ordered Zr0.5Ti0.5Se0.5Te1.5 in Pm, monoclinic by HSE06+D3(BJ) => computed E_gap 0.00 eV
CHKN2 in P212121 by DFT-HSE06 => computed E_gap 5.34 eV
stannite CCdTS in I-42m, tetragonal, +1.2% uniaxial strain along [001] by DFT-HSE06 => computed E_gap 1.22 eV; vs lab value: unstrained Cu2CdSnS4 (tetragonal, I-42m): band gap 1.39 eV
Sr2CaCu2O4Cl2 in I4/mmm, tetragonal by DFT-r2SCAN => computed E_gap 0.41 eV
AgAl6 in R-3, rhombohedral by DFT-r2SCAN => computed E_gap 0.00 eV
La2(CN2)3 in C2/c, monoclinic by G0W0 with spin-orbit coupling => computed E_gap 5.04 eV
YSc2InN4 in P2/m, monoclinic by GW (G₀W₀@PBEsol) => computed E_gap 1.57 eV
TlCeF6 in Fm-3m, cubic by DFT-HSE06 => computed E_gap 1.10 eV
AgAl4Si in R-3m, rhombohedral by DFT-HSE06 => computed E_gap 0.00 eV
BaGeTeO6 in P-6c2, hexagonal by GW (G₀W₀@r2SCAN) => computed E_gap 5.86 eV
Rb4YAc3S8 in R-3m by r2SCAN+rVV10 => computed E_gap 2.92 eV
FePtF6 in P-31c, trigonal, no spin by DFT (LDA) (remark: doubtful: the gap is so narrow that the bands may be crossed or inverted) => computed E_gap 0.02 eV
geikielite (magnesium metatitanate) in R-3, rhombohedral by GW (G₀W₀@r2SCAN) => computed E_gap 5.91 eV; vs lab value: band gap 3.7 eV (geikielite)
InMnI3 in C2/m, monoclinic by DFT-HSE06 => computed E_gap 3.00 eV
InSbS2 in R3m, rhombohedral, -0.75% biaxial strain in the (0001) plane by r2SCAN+rVV10 => computed E_gap 0.47 eV
tetrafluoroethene in P21/c, monoclinic by DFT-HSE06 => computed E_gap 6.42 eV
Ba2SnTeS5 in Cmc21 by r2SCAN+rVV10 => computed E_gap 0.00 eV
NaSbSe2 in R-3m, rhombohedral, -0.75% biaxial strain in the (11-20) plane by GLLB-SC => computed E_gap 1.33 eV; vs lab value: unstrained NaSbSe2 (Fm-3m): band gap 1.3 eV (298 K, approximate)
Na2Ga2O2SSe in Pm, -2% biaxial strain in the (001) plane by TASK => computed E_gap 4.29 eV
K2AgNbO4 in I-4, tetragonal by DFT-HSE06 => computed E_gap 3.53 eV
SnHgS2 in P-3m1, (10-10) surface, 12.6 Å film by DFT-HSE06 => computed E_gap 0.55 eV
Cs2Mg2SnTe4 in C2/m, monoclinic by DFT-HSE06 => computed E_gap 1.74 eV
Ti3Ag in Pm-3n, cubic, -3% biaxial strain in the (001) plane by OFR2 => computed E_gap 0.00 eV
LaAlN2 in Pna21, orthorhombic by DD-RSH-CAM with spin-orbit coupling => computed E_gap 3.22 eV
NiPdIn2 in Pmm2, +1% biaxial strain in the (001) plane, other dimensions held by GAM => computed E_gap 0.00 eV
Li2CdGeS4 in Pmn21, orthorhombic by DFT-HSE06 => computed E_gap 3.47 eV; vs lab value: band gap 3.1 eV (powder, diffuse reflectance)
Zr3Se in P42/n, tetragonal by DFT-r2SCAN => computed E_gap 0.00 eV
KCuHfSeS2 in Cmcm, orthorhombic by DFT-HSE06 => computed E_gap 1.31 eV
CeGdNi2As2 in P-3m1 by DFT-HSE06 => computed E_gap 0.00 eV
TiMo2Al in Fm-3m, cubic by DFT-r2SCAN => computed E_gap 0.00 eV
ordered Hf0.75Ti0.25O2 in R-3m, rhombohedral, at 12 GPa by DFT-HSE06 => computed E_gap 3.66 eV
Tl5Nb2S4Br9 in Immm by DFT-HSE06 => computed E_gap 2.60 eV